{"formula": "Hg4CdTe5", "sg": "P3m1", "xc": "HSE", "calculated bandgap energy [eV]": 0.2, "measured": "Hg4CdTe5 (alloy, F-43m): band gap 0.15 eV (295 K, standard empirical value)"}
{"formula": "Fr2BeH4", "sg": "Pnma", "case": "neutral Be vacancy, beryllium chemical potential at its upper limit", "xc": "r²SCAN", "net moment change [Bohr magnetons]": 0.0}
{"formula": "C12H14Cl2N2O8", "sg": "P-1", "xc": "HSE06+BSE", "binding energy of the first direct exciton [eV]": 1.134, "lowest bright exciton energy [eV]": 3.632, "real part of the complex refractive index at 589 nm with excitonic effects": 1.746}
{"formula": "WSi2(101) (I4/mmm) grown on Sb2Te3(0001) (R-3m)", "xc": "r²SCAN+rVV10", "remark": "this method failed a lab check: work of separation", "work of separation [J/m^2]": 0.92}
{"formula": "TaTiCo6", "sg": "P4/mmm", "xc": "HSE12s+SOC", "calculated bandgap energy [eV]": 0.0}
{"formula": "Gd3MoO7", "sg": "Pnma", "xc": "r²SCAN+U", "ρ [g cm⁻³]": 7.59}
{"formula": "BaMg2S3", "sg": "P-3m1", "xc": "GGA-PBEsol", "lowest zone-centre optic mode frequency (negative when imaginary) [cm-1]": 85.16, "one-third of the trace of the high-frequency dielectric tensor": 5.937, "direction-averaged n(0)": 2.437}
{"formula": "CuCd2GaSe4", "sg": "I-42m", "xc": "r²SCAN+SOC", "remark": "The undoped crystal's own electrons and holes change the coefficient by 10 μV/K or more up to 10¹⁸ per cm³ at 600 K and up to 10¹⁹ at 900 K, and the second set's often at heavier doping and lower temperature too. Those values, of which some even have their sign reversed, hang on the gap, and on giving electrons and holes the same relaxation time. r2SCAN usually makes a gap too narrow. HSE06 gives these bands a gap of 1.29 eV", "undoped thermopower at 300 K with ∇T along a [μV K⁻¹]": -814, "undoped thermopower at 600 K with ∇T along a [μV K⁻¹]": -395, "undoped thermopower at 900 K with ∇T along a [μV K⁻¹]": -260, "undoped c-axis Seebeck coefficient at 300 K [μV K⁻¹]": -751, "undoped c-axis Seebeck coefficient at 600 K [μV K⁻¹]": -369, "undoped c-axis Seebeck coefficient at 900 K [μV K⁻¹]": -246}
{"formula": "Nb2Po4OCl10", "sg": "P-1", "xc": "r²SCAN+rVV10", "mean Nb Bader volume [Å3]": 10.5, "mean Po Bader volume [Å3]": 37.0, "mean O Bader volume [Å3]": 13.9, "mean Cl Bader volume [Å3]": 29.3}
{"formula": "RuPt", "sg": "P4/nmm", "xc": "r²SCAN", "remark": "metallic, and in good metals electrons carry most of the heat", "Wiedemann–Franz estimate of κe at T = 300 K [W/m-K]": 79, "bulk modulus divided by modulus of rigidity": 2.04, "compressional wave velocity [km s⁻¹]": 5.37, "shear sound velocity [km s⁻¹]": 2.92, "vm [km s⁻¹]": 3.26, "Debye temperature TD [K]": 399, "lower limit of lattice thermal conductivity [W/m-K]": 1.1}
{"formula": "Cd2SnGeP4", "sg": "I-4", "xc": "r²SCAN", "ρ [g cm⁻³]": 4.68, "E_compound − E_competing phases [meV per atom]": 4, "atomisation energy per atom [eV per atom]": 3.02}
{"formula": "La2Pd5P2", "sg": "P4/mmm", "xc": "r²SCAN", "atomic volume [Å^3/atom]": 18}